rock salt LiF, (111) in-plane biaxial strain of +1%
functional: PET-MAD-S 1.6 (machine-learned potential)
volume: 8.2 Å³ per atom
measured: unstrained LiF (Fm-3m): volume = 8.17 Å³/atom (diffraction)

Ba2SeF2 [P-3m1]
functional: r2SCANh
energy of formation: -3.48 eV per atom

Na2SnF6 [I4/m]
functional: r2SCAN+rVV10
lowest optical vibration at Γ: 44 cm⁻¹
highest vibration at Γ, with the longitudinal shift: 600 cm⁻¹

NaAsS2 [P2_1/c]
functional: DFT-PBE
calculated band gap: 1.38 eV
measured: band gap = 2.23 eV

K2YScO4 [P2/c]
functional: DFT-HSE06
calculated least direct gap: 5.45 eV

Cs2LiScSb2 [P-4m2]
functional: DFT-r2SCAN
volume: 36.6 Å³ per atom

ZnWO2Cl4 [I-4m2]
functional: r2SCAN+D4
mean electron mass: 0.29 electron masses

rock salt HfC [Fm-3m], under uniaxial strain of +1.5% in the [001] direction
functional: PET-OMAD-S (machine-learned potential)
energy relative to the unstrained cell: 3.903 meV/atom
uniaxial stress, positive in tension: 6.694 GPa

Ca2N [R-3m]
functional: DFT-PBEsol
product of λ and the phonons' mean square energy: 112 meV²
logarithmic mean energy of the phonons that couple: 27.8 meV

Y2TaNbO8 [P-4m2], periodic 2/2 multilayer
functional: optB88-vdW
remark: doubtful: it includes the strain energy of another functional's geometry
energy of formation: -3.44 eV per atom

HfZrCN [P3m1]
functional: DFT-PBEsol
lowest optical phonon at the zone centre (negative if imaginary): 163.9 cm⁻¹
resistivity from phonons at 300 K (in the basal plane): 35.04 μΩ cm
resistivity from phonons at 300 K (along c): 17.85 μΩ cm
electron-phonon coupling constant λ: 0.513
electrons' mean free path at 300 K: 5.972 nm

Ti4Co4Be2Si5 [I4/mmm]
functional: DFT-r2SCAN
energy of formation: -0.65 eV per atom

Ba3AsN [Pnma]
functional: r2SCAN+rVV10
energy of formation: -1.04 eV per atom

La2HfWO8 [Pc]
functional: DFT-r2SCAN
calculated widest gap near the Fermi level: 3.265 eV
calculated gap between filled and empty levels: 3.265 eV

TiCuSn [P6_3mc]
functional: anisotropic Eliashberg theory in PBEsol
superconducting temperature by anisotropic Eliashberg theory: 0.0 K

Zr2TcFe [Fm-3m]
functional: DFT-r2SCAN
remark: the magnetic order is undecided
net moment: 0.00 μB per atom

Cs3Sr2H7 [I4/mmm]
functional: DFT-PBE
net moment: 0.00 μB per atom

Al2TeS2 [I41md]
functional: DFT-HSE06
calculated least direct gap: 3.64 eV

Ti4Fe2SiP2 [Amm2]
functional: DFT-PBE
density: 5.40 g/cm³
energy above competing phases: 48 meV/atom
cohesive energy: 5.65 eV/atom
states at Fermi level: 0.72 per eV per atom

Cs2PtSe4 [C2/m]
functional: r2SCAN+rVV10
mass that the first step takes up as O2: 3.1 %

NiCu2Zn3 [P-3m1]
functional: DFT-r2SCAN
calculated band gap: 0.00 eV

cubic K3Bi [Fm-3m]
functional: GW (G0W0 from PBE)
calculated smallest direct gap: 0.689 eV

NiTaO4 [P2_1/c]
functional: r2SCAN+U
remark: the magnetic order is undecided
net moment: 0.00 μB per atom

Hg5Al2I2Cl6 [P-1]
functional: r2SCAN+D4
net moment: 0.00 μB per atom